First-principles data

Calculations on Cr3Si-type Nb3Rh with r2SCAN meta-GGA yield a lowest zone-center optical phonon frequency (negative if imaginary) of 109.8 cm⁻¹, a mean linear expansion coefficient α at 300 K of 5.688 ppm/K, a Grüneisen constant γ at 300 K of 1.554, a heat capacity at 300 K under constant pressure of 97.32 J/(mol K) and an entropy (298.15 K) of 132.64 J/(mol K). With DFT (PBEsol), we obtain for δ′-NbN (P = 10 GPa) a lowest zone-center optical phonon frequency (negative if imaginary) of 188.3 cm⁻¹, a mean linear expansion coefficient α at 300 K of 4.017 ppm/K, a CTE perpendicular to c at 300 K of 5.346 ppm/K, a linear thermal expansion coefficient parallel to the c axis at 300 K of 1.357 ppm/K, a Grüneisen constant γ at 300 K of 1.578 and a heat capacity at 300 K under constant pressure of 36.12 J/(mol K). As measured, NbN (cubic, Fm-3m) at ambient pressure has a linear thermal expansion coefficient of 10.1 10⁻⁶/K (293 to 1273 K). As measured, NbN (fcc, Fm-3m) at ambient pressure has a linear thermal expansion coefficient of 10.1 10⁻⁶/K. As measured, NbN (phase not stated) at ambient pressure has a linear thermal expansion coefficient of 10.1 10⁻⁶/K (293 to 543 K) and a heat capacity of 38.99 J/(mol K) (298.15 K). With PET-OMAD-S (machine-learned potential), we obtain for AgAlTe2 in P-4m2 a lowest zone-center optical phonon frequency (negative if imaginary) of 43.61 cm⁻¹, a mean linear expansion coefficient α at 300 K of 6.599 ppm/K, a Grüneisen constant γ at 300 K of 0.733, a heat capacity at 300 K under constant pressure of 95.08 J/(mol K) and an entropy (298.15 K) of 167.36 J/(mol K). With DFT (PBEsol), we obtain for PtNiAl2 in Fm-3m, #225 a lowest zone-center optical phonon frequency (negative if imaginary) of 121.2 cm⁻¹, a mean linear expansion coefficient α at 300 K of 12.45 ppm/K, a Grüneisen constant γ at 300 K of 2.412, a heat capacity at 300 K under constant pressure of 94.56 J/(mol K) and an entropy (298.15 K) of 126.28 J/(mol K). With DFT (PBEsol), we obtain for CuIn2 in Fm-3m, #225 a lowest zone-center optical phonon frequency (negative if imaginary) of 124.7 cm⁻¹, a mean linear expansion coefficient α at 300 K of 18.68 ppm/K, a Grüneisen constant γ at 300 K of 1.998, a heat capacity at 300 K under constant pressure of 75.87 J/(mol K) and an entropy (298.15 K) of 126.36 J/(mol K). Calculations on orthorhombic InS with PET-OMAD-S (machine-learned potential) yield a lowest zone-center optical phonon frequency (negative if imaginary) of 36.95 cm⁻¹, a mean linear expansion coefficient α at 300 K of 16.99 ppm/K, a Grüneisen constant γ at 300 K of 0.728, a heat capacity at 300 K under constant pressure of 47.10 J/(mol K) and an entropy (298.15 K) of 71.12 J/(mol K). In the lab, it shows a heat capacity of 48.1 J/(mol K) (298 K) and a standard entropy of 67 J/(mol K) (298.15 K). Calculations on LuAlO3 in P2_1/m, #11 with r2SCAN meta-GGA yield a lowest zone-center optical phonon frequency (negative if imaginary) of 86.90 cm⁻¹, a mean linear expansion coefficient α at 300 K of 3.817 ppm/K, a Grüneisen constant γ at 300 K of 0.774, a heat capacity at 300 K under constant pressure of 89.95 J/(mol K) and an entropy (298.15 K) of 85.80 J/(mol K). Calculations on Hf3ZrN in Pm-3m, #221 with PET-OMAD-S (machine-learned potential) yield a lowest zone-center optical phonon frequency (negative if imaginary) of 123.7 cm⁻¹, a mean linear expansion coefficient α at 300 K of 5.581 ppm/K, a Grüneisen constant γ at 300 K of 1.094, a heat capacity at 300 K under constant pressure of 113.00 J/(mol K) and an entropy (298.15 K) of 169.95 J/(mol K). Calculations on Heusler TiCu2In in Fm-3m with DFT (PBEsol) yield a lowest zone-center optical phonon frequency (negative if imaginary) of 137.5 cm⁻¹, a mean linear expansion coefficient α at 300 K of 13.13 ppm/K, a Grüneisen constant γ at 300 K of 1.959, a heat capacity at 300 K under constant pressure of 98.32 J/(mol K) and an entropy (298.15 K) of 142.08 J/(mol K). Calculations on TiCuAl2 in P4/mmm, #123 with PET-OMAD-S (machine-learned potential) yield a lowest zone-center optical phonon frequency (negative if imaginary) of 150.9 cm⁻¹, a mean linear expansion coefficient α at 300 K of 14.05 ppm/K, a Grüneisen constant γ at 300 K of 1.850, a heat capacity at 300 K under constant pressure of 91.92 J/(mol K) and an entropy (298.15 K) of 106.36 J/(mol K). Calculations on Rh in P6_3/mmc, #194 with r2SCAN meta-GGA yield a lowest zone-center optical phonon frequency (negative if imaginary) of 91.26 cm⁻¹, a mean linear expansion coefficient α at 300 K of 8.269 ppm/K, a CTE perpendicular to c at 300 K of 7.983 ppm/K, a linear thermal expansion coefficient parallel to the c axis at 300 K of 8.841 ppm/K, a Grüneisen constant γ at 300 K of 2.375 and a heat capacity at 300 K under constant pressure of 24.96 J/(mol K). As measured, Rh (Fm-3m) has a linear thermal expansion coefficient of 8.2 10⁻⁶/K (298 K) and a Grüneisen parameter of 2.26 (at normal volume (V/V0 = 1)). As measured, Rh (fcc, Fm-3m) has a linear thermal expansion coefficient of 8.1 10⁻⁶/K (294 K), a linear thermal expansion coefficient of 8.3 10⁻⁶/K (293 to 373 K) and a heat capacity of 24.98 J/(mol K) (298.15 K). Calculations on Cd2AgGaTe4 in I-42m, #121 with PET-OMAD-S (machine-learned potential) yield a lowest zone-center optical phonon frequency (negative if imaginary) of 36.76 cm⁻¹, a mean linear expansion coefficient α at 300 K of 4.091 ppm/K, a Grüneisen constant γ at 300 K of 0.427, a heat capacity at 300 K under constant pressure of 194.24 J/(mol K) and an entropy (298.15 K) of 365.68 J/(mol K). Calculations on CaMg3O4 in Cmmm, #65 with DFT (PBEsol) yield a lowest zone-center optical phonon frequency (negative if imaginary) of 205.4 cm⁻¹, a mean linear expansion coefficient α at 300 K of 12.15 ppm/K, a Grüneisen constant γ at 300 K of 1.699, a heat capacity at 300 K under constant pressure of 159.36 J/(mol K) and an entropy (298.15 K) of 128.72 J/(mol K). Calculations on GeSi9 in Imm2, #44 with DFT (PBEsol) yield a lowest zone-center optical phonon frequency (negative if imaginary) of 96.79 cm⁻¹, a mean linear expansion coefficient α at 300 K of 2.152 ppm/K, a Grüneisen constant γ at 300 K of 0.355, a heat capacity at 300 K under constant pressure of 202.9 J/(mol K) and an entropy (298.15 K) of 211.5 J/(mol K). With PET-OMAD-S (machine-learned potential), we obtain for GaAl2PAs2 in P3m1, #156 a lowest zone-center optical phonon frequency (negative if imaginary) of 56.92 cm⁻¹, a mean linear expansion coefficient α at 300 K of 3.951 ppm/K, a CTE perpendicular to c at 300 K of 4.503 ppm/K, a linear thermal expansion coefficient parallel to the c axis at 300 K of 2.848 ppm/K, a Grüneisen constant γ at 300 K of 0.505 and a heat capacity at 300 K under constant pressure of 132.90 J/(mol K). With r2SCAN meta-GGA, we obtain for MgCaO2 in Pmmn, #59 a lowest zone-center optical phonon frequency (negative if imaginary) of 82.50 cm⁻¹, a mean linear expansion coefficient α at 300 K of 12.43 ppm/K, a Grüneisen constant γ at 300 K of 1.782, a heat capacity at 300 K under constant pressure of 81.40 J/(mol K) and an entropy (298.15 K) of 70.92 J/(mol K). With DFT (PBEsol), we obtain for Mg3N2 in P6_3/mmc, #194 a lowest zone-center optical phonon frequency (negative if imaginary) of 138.0 cm⁻¹, a mean linear expansion coefficient α at 300 K of 8.104 ppm/K, a CTE perpendicular to c at 300 K of 8.860 ppm/K, a linear thermal expansion coefficient parallel to the c axis at 300 K of 6.591 ppm/K, a Grüneisen constant γ at 300 K of 1.098 and a heat capacity at 300 K under constant pressure of 95.00 J/(mol K). When Mg3N2 (Ia-3) is measured, the linear thermal expansion coefficient is 11.4 10⁻⁶/K (film, 100 nm, 300 to 900 K, X-ray diffraction) and the heat capacity is 25 cal/(mol K) (298.15 K). Calculations on dreyerite (BiVO4) with PET-OMAD-S (machine-learned potential) yield a lowest zone-center optical phonon frequency (negative if imaginary) of 72.20 cm⁻¹, a mean linear expansion coefficient α at 300 K of 8.392 ppm/K, a CTE perpendicular to c at 300 K of 6.230 ppm/K, a linear thermal expansion coefficient parallel to the c axis at 300 K of 12.71 ppm/K, a Grüneisen constant γ at 300 K of 1.256 and a heat capacity at 300 K under constant pressure of 118.14 J/(mol K). In experiments on BiVO4 (monoclinic, C2/c), the linear thermal expansion coefficient is 4.664 10⁻⁶/K (ceramic, 298 to 508 K, dilatometry). Calculations on MgScPtAg in F-43m with r2SCAN meta-GGA yield a lowest zone-center optical phonon frequency (negative if imaginary) of 82.22 cm⁻¹, a mean linear expansion coefficient α at 300 K of 14.28 ppm/K, a Grüneisen constant γ at 300 K of 2.101, a heat capacity at 300 K under constant pressure of 98.52 J/(mol K) and an entropy (298.15 K) of 151.92 J/(mol K). Calculations on Zr2S in P-3m1 with DFT (PBEsol) yield a lowest zone-center optical phonon frequency (negative if imaginary) of 127.1 cm⁻¹, a mean linear expansion coefficient α at 300 K of 6.678 ppm/K, a CTE perpendicular to c at 300 K of 4.338 ppm/K, a linear thermal expansion coefficient parallel to the c axis at 300 K of 11.36 ppm/K, a Grüneisen constant γ at 300 K of 1.314 and a heat capacity at 300 K under constant pressure of 69.21 J/(mol K). With DFT (PBEsol), we obtain for sinoite (Si2N2O) a lowest zone-center optical phonon frequency (negative if imaginary) of 178.7 cm⁻¹, a mean linear expansion coefficient α at 300 K of 1.438 ppm/K, a Grüneisen constant γ at 300 K of 0.279, a heat capacity at 300 K under constant pressure of 69.65 J/(mol K) and an entropy (298.15 K) of 53.95 J/(mol K). In the lab, it shows a linear thermal expansion coefficient of 4.3 10⁻⁶/K (ceramic, 298 to 1273 K) and a standard entropy of 44.26 J/(mol K) (sinoite, 298.15 K). Calculations on Sr3MgO in Pm-3m, #221 with PET-OMAD-S (machine-learned potential) yield a lowest zone-center optical phonon frequency (negative if imaginary) of 91.09 cm⁻¹, a mean linear expansion coefficient α at 300 K of 23.69 ppm/K, a Grüneisen constant γ at 300 K of 1.895, a heat capacity at 300 K under constant pressure of 125.10 J/(mol K) and an entropy (298.15 K) of 200.25 J/(mol K). Calculations on Sc5YN6 in Pmmm, #47 with DFT (PBEsol) yield a lowest zone-center optical phonon frequency (negative if imaginary) of 128.3 cm⁻¹, a mean linear expansion coefficient α at 300 K of 8.379 ppm/K, a Grüneisen constant γ at 300 K of 1.866, a heat capacity at 300 K under constant pressure of 235.4 J/(mol K) and an entropy (298.15 K) of 200.5 J/(mol K). Calculations on RuAl2 in I4/mmm, #139 with DFT (PBEsol) yield a lowest zone-center optical phonon frequency (negative if imaginary) of 252.4 cm⁻¹, a mean linear expansion coefficient α at 300 K of 8.092 ppm/K, a CTE perpendicular to c at 300 K of 6.538 ppm/K, a linear thermal expansion coefficient parallel to the c axis at 300 K of 11.20 ppm/K, a Grüneisen constant γ at 300 K of 1.668 and a heat capacity at 300 K under constant pressure of 65.22 J/(mol K). When RuAl2 (orthorhombic TiSi2 type, Fddd) is measured, the heat capacity is 62.01 J/(mol K) (ceramic, 300 K, laser flash). Calculations on Ag2AuIn in P4/mmm with r2SCAN meta-GGA yield a lowest zone-center optical phonon frequency (negative if imaginary) of 66.24 cm⁻¹, a mean linear expansion coefficient α at 300 K of 23.06 ppm/K, a Grüneisen constant γ at 300 K of 3.125, a heat capacity at 300 K under constant pressure of 105.28 J/(mol K) and an entropy (298.15 K) of 193.28 J/(mol K). Calculations on ullmannite-type IrSbSe in P213 with DFT (PBEsol) yield a lowest zone-center optical phonon frequency (negative if imaginary) of 99.18 cm⁻¹, a mean linear expansion coefficient α at 300 K of 6.407 ppm/K, a Grüneisen constant γ at 300 K of 1.470, a heat capacity at 300 K under constant pressure of 70.95 J/(mol K) and an entropy (298.15 K) of 95.43 J/(mol K). Calculations on Au3NbSe2Te2 in Cmm2 with PET-OMAD-S (machine-learned potential) yield a lowest zone-center optical phonon frequency (negative if imaginary) of 31.28 cm⁻¹, a mean linear expansion coefficient α at 300 K of 5.687 ppm/K, a Grüneisen constant γ at 300 K of 0.392, a heat capacity at 300 K under constant pressure of 192.80 J/(mol K) and an entropy (298.15 K) of 357.44 J/(mol K). Calculations on ZrTiHf2O8 in Immm, #71 with PET-OMAD-S (machine-learned potential) yield a lowest zone-center optical phonon frequency (negative if imaginary) of 52.98 cm⁻¹, a mean linear expansion coefficient α at 300 K of 5.142 ppm/K, a Grüneisen constant γ at 300 K of 1.195, a heat capacity at 300 K under constant pressure of 234.0 J/(mol K) and an entropy (298.15 K) of 240.6 J/(mol K). Calculations on TaW2Ru in F-43m, #216 with DFT (PBEsol) yield a lowest zone-center optical phonon frequency (negative if imaginary) of 132.5 cm⁻¹, a mean linear expansion coefficient α at 300 K of 5.890 ppm/K, a Grüneisen constant γ at 300 K of 2.014, a heat capacity at 300 K under constant pressure of 98.64 J/(mol K) and an entropy (298.15 K) of 143.00 J/(mol K). Calculations on HfYB4 in Pmmm, #47 with DFT (PBEsol) yield a lowest zone-center optical phonon frequency (negative if imaginary) of 183.0 cm⁻¹, a mean linear expansion coefficient α at 300 K of 5.376 ppm/K, a Grüneisen constant γ at 300 K of 1.313, a heat capacity at 300 K under constant pressure of 102.42 J/(mol K) and an entropy (298.15 K) of 86.34 J/(mol K). Calculations on InGa2NAs2 in Cm with r2SCAN meta-GGA yield a lowest zone-center optical phonon frequency (negative if imaginary) of 61.85 cm⁻¹, a mean linear expansion coefficient α at 300 K of 7.255 ppm/K, a Grüneisen constant γ at 300 K of 0.988, a heat capacity at 300 K under constant pressure of 134.82 J/(mol K) and an entropy (298.15 K) of 181.14 J/(mol K). With PET-OMAD-S (machine-learned potential), we obtain for MgCd3S4 in P-43m a lowest zone-center optical phonon frequency (negative if imaginary) of 51.50 cm⁻¹, a mean linear expansion coefficient α at 300 K of 3.671 ppm/K, a Grüneisen constant γ at 300 K of 0.413, a heat capacity at 300 K under constant pressure of 183.28 J/(mol K) and an entropy (298.15 K) of 271.12 J/(mol K).